Calculated properties

Rb2MoCl4Br2 (space group I4/mmm, No. 139) was studied in r2SCAN (remark: without LO-TO splitting), where its highest zone-center phonon frequency equals 325 cm⁻¹.
In experiments on MgAl2O4 (Fd-3m), the highest zone-centre phonon is 768 cm⁻¹ (cubic spinel, single crystal, confocal Raman). normal spinel magnesium aluminum oxide was studied in vdW-DF2 (remark: without LO-TO splitting), where its highest zone-center phonon frequency equals 729 cm⁻¹.
SnGeO3 (space group C2/c) was studied in r2SCAN (remark: without LO-TO splitting), where its highest zone-center phonon frequency equals 941 cm⁻¹.
Within MACE-MPA-0 (machine-learned potential), Cd4Sn3S2Te5 (space group Cm, No. 8) (remark: without LO-TO splitting) is found to have a highest zone-center phonon frequency of 251 cm⁻¹.
Ca2BiGaO6 (space group P21/c) was studied in r2SCAN (remark: without LO-TO splitting), where its highest zone-center phonon frequency equals 674 cm⁻¹.
Within r2SCAN, GeBiF5 (space group C2/c, No. 15) (at the lattice parameters of SnBiF5) (remark: doubtful: it relaxed to a cell whose proportions differ from the given one's by over 8%; without LO-TO splitting) is found to have a highest zone-center phonon frequency of 498 cm⁻¹.
Within r2SCAN, BaY2PtO5 (space group P4/mbm, No. 127) (remark: without LO-TO splitting) is found to have a highest zone-center phonon frequency of 739 cm⁻¹.
Within HISS, RhZr2 (space group I4/mcm, No. 140) (remark: without LO-TO splitting) is found to have a highest zone-center phonon frequency of 214 cm⁻¹.
ZrNi2Si2 (space group I4/mmm, No. 139) was studied in r2SCAN (remark: without LO-TO splitting), where its highest zone-center phonon frequency equals 491 cm⁻¹.
La2ScGe2 (space group Immm) was studied in PBEsol (remark: without LO-TO splitting), where its highest zone-center phonon frequency equals 242 cm⁻¹.
Within r²SCAN+rVV10, SnSe (space group Fmm2) (remark: without LO-TO splitting) is found to have a highest zone-center phonon frequency of 168 cm⁻¹.
lithium monoboride (LiB) (space group P63/mmc, No. 194) (at the lattice parameters of IrB) was studied in PBEsol+SOC (remark: without LO-TO splitting), where its highest zone-center phonon frequency equals 595 cm⁻¹.
BiZn2SbO6 (space group R3) was studied in r2SCAN (remark: without LO-TO splitting), where its highest zone-center phonon frequency equals 671 cm⁻¹.
Mg2GaN (space group R-3m) was studied in PET-OMat-S (machine-learned potential) (remark: without LO-TO splitting), where its highest zone-center phonon frequency equals 507 cm⁻¹.
SrCaPt2Ga (space group Imm2) (-1% biaxial strain in the (010) plane) was studied in SevenNet-0 (machine-learned potential) (remark: without LO-TO splitting), where its highest zone-center phonon frequency equals 173 cm⁻¹.
Within r2SCAN, orthorhombic LaInO3 (space group Pnma) (remark: without LO-TO splitting) is found to have a highest zone-center phonon frequency of 611 cm⁻¹.